Crystal, Space group, Case, Method, Remark, Result, experiment
K4P2S6·4H2O, "P2_1/c, #14", -, r²SCAN + SOC, -, valence spin splitting 0.00 meV; valence spin splitting coefficient α 0.00 eV Å; conduction spin splitting 0.00 meV; conduction spin splitting coefficient α 0.00 eV Å, -
CaBi2S4, "Cmcm, #63", -, r²SCAN+rVV10, -, volume 24.9 Å³/atom, -
Sc3Cu2Li, "P4/mmm, #123", -, HSE06, -, calculated band gap 0.00 eV, -
Li6MgCd3Sb2O12, P2, -, DD-r²SCANH with spin-orbit coupling, -, calculated band gap 4.77 eV, -
K2FeMo2O8·2H2O, "P-1, #2", -, r²SCAN+U, -, calculated least direct gap 2.55 eV, -
ordered HgS0.5Se0.5, "I-42d, #122", -, MACE-MPA-0 (machine-learned potential), -, bulk modulus 43 GPa, -
InGa3N4(010) [wurtzite (11-20)] with an Au(110) overlayer, -, -, r²SCAN+rVV10, this method failed a lab check: work of separation, work of separation 1.49 J/m², -
"glassy Hf–Al–O–N (21.6 at.% Hf, 19.9 at.% Al, 29.2 at.% O and 29.2 at.% N)", -, -, r²SCAN+rVV10, a learned potential made the glass, electronic dielectric constant 4.94; static dielectric constant 19.0, -
Bi2MnFeO6, "P1, #1", -, r²SCAN+U, -, mean Bader charge (Bi) 1.94 e; mean Bader charge (Mn) 1.82 e; mean Bader charge (Fe) 1.90 e; mean Bader charge (O) -1.27 e, -
Sc2Rh3In, P-3m1, -, r2SCAN, -, permittivity at 633 nm (ε1) -3.2; permittivity at 633 nm (ε2) 14, -
(010)-oriented orthorhombic Bi4Ti3O12 surface, "Aea2, #41", -, r2SCAN, -, surface energy 0.85 J/m2, -
Li4BeH6, Cc, -, r²SCAN shifted to the HSE06 gap, -, refractive index at 589 nm (at 19° from a) 1.73; refractive index at 589 nm (at 41° from c) 1.75; refractive index at 589 nm (along b) 1.76, -
PtSn2, "Pnnm, #58", -, PET-MAD-S 1.6 (machine-learned potential), -, volume 23.2 Å³/atom, PtSn2 (Fm-3m): volume = 22.19 Å³/atom (diffraction)
Na3VP3O9N, P213, -, r²SCAN+U shifted to the HSE06 gap, -, onset of direct absorption at 10 per μm 6.46 eV; direct absorption at 589 nm 0.00 per μm; efficiency of an ideal solar cell 0.5 μm thick by direct absorption 0.9 %, -
Cs2Hg3I8, "Cm, #8", -, rev-vdW-DF2, -, lattice constant a 7.390 Å; lattice constant b 21.960 Å; lattice constant c 7.677 Å; cell angle β 110.47 degrees, -
NiAlP, "F-43m, #216", -, PBEsol, without LO-TO splitting, highest zone-center phonon frequency 320 cm-1, -
CoNi5Rh2, "Pbam, #55", -, r²SCAN + SOC, -, spin magnetisation 1.01 T, -
BiCuO3, "Pnma, #62", -, r2SCAN, -, nearest neighbours (Cu–O) 1.80 Å; nearest neighbours (Bi–O) 2.21 Å, -
Mg3Pd2Al9, "Immm, #71", -, r2SCAN, -, formation energy -0.25 eV/atom, -
kermesite (Sb2OS2), "P-1, #2", -, HSE06 + SOC, -, "undoped Seebeck coefficient (best conducting, 900 K) -908 μV/K; undoped Seebeck coefficient (second, 900 K) 309 μV/K; undoped Seebeck coefficient (third, 900 K) 1014 μV/K", -
Na4WO5, "P-1, #2", -, r2SCAN, -, volume 11.9 Å³/atom, -
C10H6F2N4, "P-1, #2", -, r²SCAN+rVV10, -, "electrons per atom (filled shells, F 2p) 5.2; band centre from the valence band top (filled shells, F 2p) -7.24 eV", -
Mg2GaGe, "Amm2, #38", -, r2SCAN, -, interband ε2 (0.5 eV) 5.2; interband ε2 (0.75 eV) 5.7; interband ε2 (1 eV) 8.2; interband ε2 (1.25 eV) 11; interband ε2 (1.5 eV) 10; interband ε2 (2 eV) 16, -
La6AuIn, "I4/mmm, #139", -, r2SCAN, -, states at the Fermi level per eV per atom of its element (La 5d) 1.01; states at the Fermi level per eV per atom of its element (La 4f) 0.11; states at the Fermi level per eV per atom of its element (Au 5d) 0.14; states at the Fermi level per eV per atom of its element (In 5s) 0.038; states at the Fermi level per eV per atom of its element (In 5p) 0.51, -
CaLa2Cu2O6, I4/mmm, -, r2SCAN, -, calculated least direct gap 1.15 eV, -
(100)-oriented TaNb2O6 surface, "P2_1/c, #14", -, r2SCAN, -, work function 4.33 eV, -
AlNbO4, "F-43m, #216", P = 8 GPa, HSE06, -, calculated smallest direct gap 6.664 eV, -
Rb2SrPu2O7, "Aem2, #39", -, r²SCAN+U, -, net magnetic moment 0.00 μB/atom, -
Li2CaMgBrCl5, "P1, #1", -, r²SCAN+D3(BJ), doubtful: it includes the strain energy of another functional's geometry, formation energy -2.29 eV/atom, -
Au6In, "P4/mmm, #123", -, r2SCAN, -, formation energy -0.01 eV/atom, -
ordered SrZn2In0.5Ga0.5Ge, "Amm2, #38", -, PBEsol, -, density of states within about 0.2 eV of the Fermi level 0.236 states/eV per atom; shear modulus (Hill average) 37.59 GPa; Young's modulus (Hill average) 93.27 GPa; Poisson's ratio (Hill average) 0.241; longitudinal speed of sound in a polycrystal 4.207 km/s; transverse speed of sound in a polycrystal 2.458 km/s, -
(110)-oriented tetragonal W5Si3 surface, -, slab: large, RPBE, -, adsorption energy of OH by RPBE -1.044 eV, -